When Ag2 In3 Mg3 Ni1 (P-62m) is calculated with DFT-r2SCAN, the DOS at E<sub>F</sub> is 0.35 per eV per atom.

When C substituting for N in HfN (P63/mmc) (1 in 24) is calculated with DFT-r2SCAN, the a-axis lattice constant is 3.149 angstrom, the lattice parameter c is 5.428 angstrom, the average distance from the dopant site to its 6 nearest neighbors is 2.260 angstrom and the relative change in volume per atom is 0.335 %.

We ran r2SCAN+rVV10 on amorphous Al79Nb21 oxide (remark: a learned potential made the glass) and found that its harmonic vibrational heat capacity per unit mass at 500 K is 0.836 J/(g K) and its harmonic vibrational heat capacity per unit mass at 600 K is 0.877 J/(g K).

When Ag2 Cl2 Cs3 F5 (I4/mmm) is calculated with DFT-r2SCAN, the formation energy per atom is -1.98 eV atom⁻¹.

When Al1 In1 N4 Sc2 (Cmmm) is calculated with PET-OMat-S (machine-learned potential), the formation energy per atom is -1.12 eV atom⁻¹.

We ran DFT-r2SCAN on Al3 C3 V2 W4 (C2/c) and found that its principal EFG component V<sub>zz</sub> at the V site is 1.44 ×10²¹ V/m², its EFG asymmetry parameter η at the V site is 0.03, its abs(C<sub>Q</sub>) for V is 1.81 MHz and its highest nuclear quadrupole resonance frequency of vanadium is 0.387 MHz.

When TiVGa (P4/nmm) is calculated with DFT-r2SCAN, the mean atoms-in-molecules (AIM) basin volume for Ti is 13.4 Å^3, the mean atoms-in-molecules (AIM) basin volume for V is 12.1 Å^3 and the mean atoms-in-molecules (AIM) basin volume for Ga is 18.6 Å^3.

We ran r2SCAN+U on Cl6 Pu1 Tl1 Y1 (P-31c) and found that its mean atoms-in-molecules (AIM) basin volume for Tl is 34.5 Å^3, its mean atoms-in-molecules (AIM) basin volume for Y is 14.2 Å^3, its mean atoms-in-molecules (AIM) basin volume for Pu is 24.5 Å^3 and its mean atoms-in-molecules (AIM) basin volume for Cl is 36.1 Å^3.

We ran r2SCAN+SOC on a beryllium dopant on a copper site in Cu2 La2 O5 (Pbam) (substitution level 1/8) and found that its DOS within ~0.4 eV of E<sub>F</sub> is 0.218 states/eV per atom.

We ran r2SCAN+rVV10 on Ba6Bi2NS (Fm-3m) and found that its mean Bader charge on barium atoms is 1.21 e, its mean Bader charge on bismuth atoms is -1.94 e, its mean Bader charge on nitrogen atoms is -1.90 e and its mean Bader charge on sulfur atoms is -1.51 e.

We ran DFT-r2SCAN on Al2 Ir2 Mn2 Ta1 V1 (P-4m2) and found that its K<sub>0</sub> is 252 GPa.

When Ta<sub>2</sub>N (ditantalum nitride) (P-31m) is calculated with rMS-RPBEl, the formation energy per atom is -0.80 eV atom⁻¹. Experimentally, it has a formation enthalpy of -270.7 kJ/mol (298.15 K, combustion bomb calorimetry).